DFT results

Q: What does SevenNet-l3i5 (machine-learned potential) give for TiAgF6 [P-1, #2]?
A: The volume per atom is 15.7 Å3/atom.
Measurements on it find a volume of 14.10 Å³/atom (diffraction).